r²SCAN predicts that BaSrAuGeSi2 (#69) has a solar absorptance αs (opaque) of 56 %, a light transmittance τv of a 10 nm layer of 27 %, a width of the photon-energy range with hyperbolic dispersion of 0.00 eV and an avg. Im ε_inter for λ from 800 to 2500 nm of 15.
HSE06 with spin–orbit coupling gives SrAg2SiSe4 (#23) an intrinsic thermopower at 600 K with a scattering rate proportional to the density of states of -428 μV K⁻¹ and an intrinsic thermopower at 900 K with a scattering rate proportional to the density of states of -277 μV K⁻¹.
r²SCAN predicts that intermetallic MnNiIrGa (#119) has an electric field gradient Vzz at Mn of -1.72 ×10²¹ V/m², a Mn quadrupolar asymmetry parameter ηQ of 0.00, a Mn quadrupolar coupling magnitude of 13.7 MHz, a max. NQR freq. (Mn) of 4.12 MHz, an electric field gradient Vzz at Ni of 1.07 ×10²¹ V/m² and a Ni quadrupolar asymmetry parameter ηQ of 0.00.
HSE gives KLiFe2Cl8 (C2/m) a computed energy band gap of 3.5 eV.
r²SCAN predicts that palladium platinum fluoride (PdPtF6) (#14) has a Curie transition temperature of 54 K, a mean-field critical temperature of 66 K, a TCW of 66 K, a magnon band width of 26 meV, a stiffness constant D in the magnon dispersion E = Dq² of 122 meV Å² and an exchange stiffness coefficient of 0.90 pJ/m. As measured, PdPtF6 (LiSbF6 type, R-3) has a Curie-Weiss temperature of 22 K. As measured, PdPtF6 (R-3) has a Curie temperature of 25 K.
HSE gives tin germanide (SnGe5) (#1) a computed E_LUMO − E_HOMO of 0.152 eV.
GW (G₀W₀@r2SCAN) gives MgIn2Te2Se2 (C2) a computed energy band gap of 2.3 eV.
HSE gives C16H20CoMo6N6O22 (#2) a computed monolayer bandgap Eg of 2.75 eV.
HSE06 with spin–orbit coupling gives electrons in Li4Sr3Ge2N6 (C2/m) a thermopower at 600 K for a doping level of 1e+18 cm⁻³ of -522 μV K⁻¹, a thermopower at 600 K for a doping level of 1e+19 cm⁻³ of -332 μV K⁻¹, a thermopower at 600 K for a doping level of 1e+20 cm⁻³ of -189 μV K⁻¹ and a thermopower at 600 K for a doping level of 1e+21 cm⁻³ of -73 μV K⁻¹.
r2SCAN+U gives BaVO(H2PO4)(PO4)·H2O (#14) a magnetization M of 0.1 μ_B/atom.
full matrix elements in PBEsol, on HSE06's bands predicts that Mg2SnSiP4 (I-4) has a μe from full e–ph matrix elements of 280 cm2/V·s.
r²SCAN predicts that gadolinium tungsten oxide (Gd2W2O9) (#14) has a B0 of 132 GPa.
r2SCAN+U gives barium erbium iron oxide (BaErFe4O7) (#5) a max. spin moment in a sphere (excl. 4f moments) of 3.54 Bohr magnetons and a total energy of the lowest non-AM ordering minus that of the lowest AM ordering of -126 meV per magnetic atom.
r2SCAN+rVV10 gives β-lead(II) oxide (absolute temperature 300 K) a phonon frequency at which cumulative κ_lat reaches 50% of the total of 34 1/cm and a phonon frequency at which cumulative κ_lat reaches 90% of the total of 258 1/cm.
HSE predicts that Mo4CP (#97) has a V/N of 13 Å3/atom.
r²SCAN gives calcium lanthanum cobalt nitride (CaLaCo2N2) (#115) a mass density of 5.75 g/cm3, an atomisation energy per atom of 4.94 eV per atom and a density of states at the Fermi energy of 0.507 per eV per atom.
r2SCAN+U gives magnesium tungstate (#65) a magnetization M of 0.0 μ_B/atom.
r²SCAN gives intermetallic La2Pd3Zn6 (#189) an enthalpy of formation of -0.5 eV per atom.
HSE predicts that LiGdSi2N4 (#29) has a computed minimum direct band gap of 4.38 eV.
HSE gives an interstitial Li atom in a-Sc2O3 (averaged over sites) (remark: this method failed its lab check; a learned potential made the glass; the carrier often lies away from the defect) a trap level Et − Ev (+/0) of 4.95 eV and a trap depth Ec − Et (+/0) of 0.54 eV.
r2SCAN+U predicts that thallium copper chromium fluoride (Tl3Cu2CrF9) (#12) has a magnitude of the Cu spin magnetic moment with spin-orbit coupling of 0.41 Bohr magnetons, a magnitude of the Cr spin magnetic moment with spin-orbit coupling of 2.42 Bohr magnetons and a net spin magnetisation including spin-orbit coupling of 3.99 μB per formula unit.
r²SCAN gives hafnium titanium nickel antimonide (Hf2TiNi4Sb4) (#121) a Froehlich coupling parameter of the electron polaron of 0.228, a conduction-band polaron binding energy of 7.2 meV, an electron polaron effective mass of 1.1 mₑ, a Fröhlich polaron coupling constant for holes of 0.184, a h⁺ polaron binding energy of 5.8 meV and a h⁺ polaron eff. mass of 0.65 mₑ.
r²SCAN gives a (101)-oriented intermetallic Ca5InAl2 surface (#140) (top layer half a plane of Ca, then Ca and Al) a specific surface energy of 0.8 J/m^2.
r²SCAN predicts that calcium scandate (#62) has an elastic constant C44 of 95.5 GPa, an elastic constant C55 of 81.8 GPa and an elastic constant C66 of 77.4 GPa.
phonons at Γ and the response to a field (r2SCAN+rVV10) predicts that barium copper tin telluride (BaCu2SnTe4) (#40) (temperature: 300, bands: hse06, carriers: holes, doping: 19) has a static relative permittivity supplied to AMSET of 14.2 and an effective polar phonon energy of 16 meV.
r²SCAN predicts that intermetallic Ti8Nb2Os (#12) has a B0 of 135 GPa.
DFT-LDA predicts that zinc-blende aluminum arsenide (+1.5% equibiaxial strain in (110)) has a V/N of 23 Å3/atom. When unstrained AlAs (F-43m) is measured, the volume is 22.67 Å³/atom (diffraction).
r²SCAN predicts that intermetallic YNiIn5 (#123) has a B0 of 71 GPa.
r2SCAN with HSE06 band edges predicts that a Ti antisite on the Sr site in strontium titanate (#167) (at the defect's most favorable μ limit) (remark: further charges may be stable; By its imaginary polar vibration the perfect crystal would distort at 0 K, and these numbers are for the undistorted form) has an energy of formation for net charge +2 with the electron chemical potential at the VBM of -4.48 eV and an energy of formation for net charge +1 with the electron chemical potential at the VBM of -1.78 eV.
r²SCAN predicts that gold scandium sulfide (AuScS2) (#15) has an Au–S nearest-neighbor distance of 2.31 Å and a Sc–S nearest-neighbor distance of 2.57 Å.
HSE gives MgLi2SnSe3Te (Cm) (remark: doubtful) an orientationally averaged effective hole mass (harmonic average) of 0.847 mₑ.
r2SCAN+rVV10 shifted to the HSE06 gap predicts that BiBrCl4 (C2/c) has a zero-frequency electronic refractive index of 2.05, a high-frequency dielectric constant of 4.21, a n at 589 nm of 2.14, a long-wavelength birefringence of 0.484, a Δn at 589 nm of 0.576 and an Abbe number Vd of 15.